{"formula": "CsSn (P-43n, 64 atoms per cell, diffraction)", "source": "measured", "conventional cell volume [Å³]": 3016}
{"formula": "MnO (Fm-3m, Z = 4, experimental column of Table I)", "source": "measured", "conventional cell volume [Å³]": 88.12}
{"formula": "Sr5Cd3 (I4/mcm, 32 atoms per cell, diffraction)", "source": "measured", "conventional cell volume [Å³]": 1261}
{"formula": "SnH4N2F2 (C2/m, Z = 2, 293 K, diffraction)", "source": "measured", "conventional cell volume [Å³]": 170.3}
{"formula": "Na3Hg2 (Na3Hg2 type, P42/mnm, 20 atoms per cell)", "source": "measured", "conventional cell volume [Å³]": 551.5}
{"formula": "Fe2Zr (C15, Fd-3m, 24 atoms per cell, 298 K)", "source": "measured", "conventional cell volume [Å³]": 353.8}
{"formula": "VFe2Sn (Fm-3m, 16 atoms per cell, diffraction)", "source": "measured", "conventional cell volume [Å³]": 211.6}
{"formula": "HgTe (F-43m, 8 atoms per cell, 300 K)", "source": "measured", "conventional cell volume [Å³]": 265.8}
{"formula": "La3Se4 (I-43d, Z = 4, diffraction)", "source": "measured", "conventional cell volume [Å³]": 743.7}
{"formula": "La2Sb (I4/mmm, Z = 4, powder, 298 K, X-ray diffraction)", "source": "measured", "conventional cell volume [Å³]": 386.5}
{"formula": "Bi4Te3 (pilsenite, R-3m, hexagonal axes, Z = 3, X-ray diffraction)", "source": "measured", "conventional cell volume [Å³]": 718}
{"formula": "HoN (Fm-3m, 8 atoms per cell, powder)", "source": "measured", "conventional cell volume [Å³]": 115.1}